First-principles data

Ru4FeTi5 (P4/mmm, #123) by DFT-r2SCAN => net magnetic moment 0.00 μB per atom
Ni58Zr35Si7 glass (at.%) by DFT-r2SCAN (remark: a learned potential made the glass) => harmonic heat capacity (500 K) 0.358 J/(g K), harmonic heat capacity (600 K) 0.360 J/(g K)
Sr4TiRuO8 (Cmmm) by DFT-r2SCAN => mean phonon frequency 293 cm-1, Debye temperature of the mean phonon frequency 562 K, widest phonon gap 108 cm-1, zero point energy 54.5 meV/atom, isochoric specific heat at 298 K 0.460 J/(g K)
Sc3SiC (Pm-3m) by DFT-HSE06 => formation energy -0.80 eV per atom
ZrCrAgS4 (P2/m, #10) by DFT-r2SCAN => hole mass (at 25° from [10−1]) 0.33 m_e, hole mass (along b) 1.2 m_e, hole mass (at 14° from [101]) 1.5 m_e
AlGaBaO4 (C2, #5) by DFT-r2SCAN => strongest infrared line 736 cm-1, strongest infrared line's intensity 478 km/mol, total infrared intensity 4129 km/mol, highest polar longitudinal frequency 893 cm-1
InHf2N (R-3m, #166) by DFT-r2SCAN (remark: metallic, and in good metals electrons carry most of the heat) => electronic thermal conductivity by Wiedemann Franz at 300 K 31 W/(m K), bulk over shear modulus 1.78, longitudinal sound speed 4.70 km/s, transverse sound speed 2.66 km/s, mean sound speed 2.96 km/s, Debye temperature 345 K, minimum lattice thermal conductivity 0.85 W/(m K)
tetragonal Ni2BaAs2 (I4/mmm, #139) by DFT-r2SCAN (remark: metallic, and in good metals electrons carry most of the heat) => bulk over shear modulus 2.45, longitudinal sound speed 4.03 km/s, transverse sound speed 2.07 km/s, mean sound speed 2.32 km/s, Debye temperature 254 K, minimum lattice thermal conductivity 0.62 W/(m K) [expt.: Ni2BaAs2 (C2/m): Debye temperature 250 K (from the low-temperature heat capacity)]
B-V2O5 (C2/c), +1.5% biaxial strain in the (010) plane by DFT-PBEsol => theoretical band gap 1.27 eV [expt.: unstrained V2O5 (Pmmn): band gap 2.1 eV]
BAs(110) (F-43m) deposited on InAs(110) (F-43m) by r²SCAN+rVV10 => work of separation 0.978 J/m², shortest distance across 2.09 Å, interface dipole 0.416 eV
NiIr2Zn8 (Immm) by DFT-r2SCAN => interband ε2 (3 eV) 12, interband ε2 (5 eV) 8.6
Sr3CaNi2 (C2/m) by r²SCAN+rVV10 => density 3.39 g/cm³
1T-ZrS2 (P-3m1, #164), Ta at the Zr position, at the allowed chemical potentials that minimize its formation energy by r²SCAN+rVV10 with HSE06 band edges => formation energy with Fermi level at valence band top (charge +1) -0.83 eV, formation energy with Fermi level at valence band top (charge 0) 0.54 eV, formation energy with Fermi level at valence band top (charge -1) 2.56 eV
BaTiO3(100) (P4mm) with a Cu3VSe4(100) (P-43m) overlayer by r²SCAN+rVV10 with HSE06 band edges => valence offset (film less substrate) 0.222 eV, conduction offset (film less substrate) -1.37 eV
Sn2Ge3SeTe4 (100) (Imm2, #44), thickness t = 8.4 Å by SevenNet-0 (machine-learned potential) => surface energy 0.19 J/m²
Al4Ni (R-3m, #166), lattice fixed to that of AgAl4 by DFT-HSE06 => density of states within about 0.2 eV of the Fermi level 0.319 states/eV per atom
AgGaSe2 (P-4m2) by r²SCAN+rVV10 => mean phonon frequency (Ag) 75 cm-1, mean phonon frequency (Ga) 170 cm-1, mean phonon frequency (Se) 154 cm-1
HfZnN2 (I-42d, #122), conduction-band electrons by HSE06+SOC => Seebeck coefficient at 300 K (doping 1e+18 per cm³) -432 μV/K, Seebeck coefficient at 300 K (doping 1e+19 per cm³) -238 μV/K, Seebeck coefficient at 300 K (doping 1e+20 per cm³) -81 μV/K
TiRhGe (Ima2) by DFT-r2SCAN => mean Bader basin volume (Ti) 10.2 Å³, mean Bader basin volume (Rh) 18.0 Å³, mean Bader basin volume (Ge) 16.6 Å³
Fe5Sc2C4 (Fmmm, #69) by r²SCAN+SOC => orbital moments (spins along c, Sc) -0.002 μB
Ir4EuSrGe4 (Cmmm, #65) by MACE-MPA-0 (machine-learned potential) => formation energy -0.68 eV per atom
Ga6IrRh5 (Immm, #71), iridium-193 Mössbauer spectra by DFT-r2SCAN => isomer shift against Ir metal (Ir) -1.13 mm/s
PuU2Ca3N6 (C2/m, #12) by DFT-r2SCAN => magnetisation 0.51 T, spin polarisation at Fermi level 98 %
GaNaSe2 (I4/mcm, #140) by DFT-PBEsol => mean electronic relative permittivity 6.985, long-wavelength refractive index (mean over directions) 2.643, birefringence (extraordinary less ordinary index) 0.395